First-principles data

Calculations on ordered WSe0.5S1.5 (space group P-6m2, hexagonal) with r²SCAN+rVV10 yield an elastic modulus c11 of 243 GPa, an elastic modulus c12 of 54.7 GPa, an elastic modulus c13 of 10.4 GPa, an elastic modulus c33 of 49.2 GPa and an elastic modulus c44 of 15.9 GPa.
Calculations on BaSrCeZrO6 (space group P-1, triclinic) with r2SCAN yield an effective mass of holes at 6° to the c-axis of 2.4 mₑ, an effective mass of holes at an angle of 11° to [1−10] of 3.5 mₑ and an effective mass of holes at an angle of 9° to [110] of 7.0 mₑ.
Calculations on NbNiAs (space group Pnma, orthorhombic) with r²SCAN + spin-orbit coupling (remark: The undoped crystal's own electrons and holes change the coefficient by 10 μV/K or more up to 10²¹ per cm³ at 300 K, up to 10²¹ at 600 K and up to 10²¹ at 900 K, and the second set's often at heavier doping and lower temperature too. Those values, of which some even have their sign reversed, hang on the overlap, and on giving electrons and holes the same relaxation time. r2SCAN can close a real gap. HSE06 gives these bands no gap) yield an intrinsic S_cc(300 K) of 28 uV/K, an intrinsic S_cc(600 K) of 23 uV/K and an intrinsic S_cc(900 K) of 16 uV/K.
Calculations on Ag2In2SeS3(20-1) (space group C2, monoclinic) (outermost layer S, subsurface In, from the bulk band edges) with r²SCAN+rVV10 yield an E_vac − E_CBM of 5.20 eV.
Calculations on ZrCrP (space group Pnma, orthorhombic) with r2SCAN yield a N(E_F) of 0.26 per eV per atom.
With GFN1-xTB (tight binding), we obtain for Si5Ge3Sn2 (space group R3m) a lowest q = 0 optical phonon frequency ν_opt (minus sign if imaginary) of 25.12 cm-1.
With HSE06, we obtain for ordered GaSb0.5P0.5 (space group I-42d, tetragonal) a calculated band-gap energy of 1.60 eV.
Calculations on CrSnF4 (space group C2/c, monoclinic) with r²SCAN+U yield a valence band effective density of states N_v at 300 K of 1.4e+20 cm⁻³, a separation of the two highest valence bands in the VBM spin channel of 0.13 eV and a depth of the opposite-spin valence-band top below the VBM of 1.88 eV.
Calculations on ZrPdSi2 (space group R-3m, rhombohedral) with PBEsol yield an E_form of -0.71 eV/atom.
With r2SCAN, we obtain for NaLiYb2F8 (space group Cmcm, orthorhombic) a DOS effective mass m_d* of the conduction band of 22 mₑ, an effective density of states for electrons at T = 300 K of 2.5e+21 cm⁻³, an energy distance to the next-lowest conduction band with the same spin orientation of 0.00 eV, a density of states effective mass of holes of 41 mₑ, a valence band effective density of states N_v at 300 K of 6.5e+21 cm⁻³ and a separation of the two highest valence bands in the VBM spin channel of 0.00 eV.
With HSE06 + spin-orbit coupling, we obtain for valence-band holes in CdIn2Se4 (space group I-42m, tetragonal) a 900 K Seebeck coefficient when doped to 1e+18 carriers per cubic centimeter of 682 uV/K, a 900 K Seebeck coefficient when doped to 1e+19 carriers per cubic centimeter of 485 uV/K, a 900 K Seebeck coefficient when doped to 1e+20 carriers per cubic centimeter of 295 uV/K and a 900 K Seebeck coefficient when doped to 1e+21 carriers per cubic centimeter of 138 uV/K.
Calculations on C5H8N10 (space group P21) with r²SCAN+rVV10 yield an atomic volume of 9.8 Å3/atom. Experimentally, C5H8N10 (P21) has a volume of 10.50 Å³/atom (200 K, diffraction).
Calculations on KBiF6 (space group P42/mcm, tetragonal) with r2SCAN yield an electron effective mass m* of 1.50 mₑ.
Calculations on interstitial Li in PtS (space group P42/mmc) (in the growth that favours it most) with r²SCAN with HSE06 band edges yield a defect formation energy at the valence band maximum (q = +1) of -0.34 eV and a defect formation energy at the valence band maximum (q = 0) of 1.30 eV.
Calculations on CaAu4Ga2Sn (space group R-3m, rhombohedral) with r2SCAN yield a calculated band-gap energy of 0.00 eV.
Calculations on RaSi7P10 (space group P1, triclinic) with HSE06 yield a calculated band-gap energy of 1.44 eV.
Calculations on Tl2HfI4Cl2 (space group C2/m, monoclinic) with r²SCAN+rVV10 yield an EFG V_zz (I) of 14.8 ×10²¹ V/m², an I-site field-gradient asymmetry parameter of 0.77, a modulus of the iodine nuclear quadrupole coupling e²Qq/h of 246 MHz, a highest nuclear quadrupole resonance frequency of iodine of 67.4 MHz, an EFG V_zz (Cl) of 3.77 ×10²¹ V/m² and a Cl-site field-gradient asymmetry parameter of 0.29.
Calculations on FeNiAl2 (space group P4/mmm, tetragonal) with r2SCAN yield a N(E_F) of 0.35 per eV per atom.
Calculations on Ac6NpO12 (space group R-3, rhombohedral) with HSE06 yield a calculated band-gap energy of 3.67 eV.
Calculations on gamma-La (at 2 gigapascals) with MS2 yield a density of electronic states g(E) within roughly 0.2 eV on either side of the Fermi level of 2.650 states/eV per atom and an average v_F of 3.326 10⁵ m/s.
Calculations on HfTi5C5 (space group C2/m, monoclinic) with r2SCAN yield a mass per unit volume of 6.24 g/cm3, a ΔE vs. competing phases of 75 meV/atom, a cohesive energy of 7.09 eV/atom and a density of states at the Fermi energy of 0.34 per eV per atom.
Calculations on NaCa2OsO6 (space group P21/c, monoclinic) with r2SCAN yield a magnetic moment per atom of 0.10 μB per atom.
With r2SCAN, we obtain for Fe4IrRhSi2 (space group P-4m2, tetragonal) an E_form of -0.39 eV/atom.
Calculations on DyRh2Ge2(001) (space group I4/mmm, tetragonal) (outermost layer Dy, subsurface Ge) with r2SCAN yield a work function Φ of 2.74 eV.